DFT results

1. In3TiRh4 in P4/mmm: BEEF-vdW average volume per atom 16.7 Å³/atom
2. In3AlSb3As in Cm: r2SCAN-L average volume per atom 32.0 Å³/atom
3. Ag2InGe in Pmma: r2SCAN meta-GGA average volume per atom 20.4 Å³/atom
4. PbBi6O4(PO4)4 in P-1: r2SCAN meta-GGA average volume per atom 13.8 Å³/atom; vs experiment: volume = 13.73 Å³/atom (diffraction)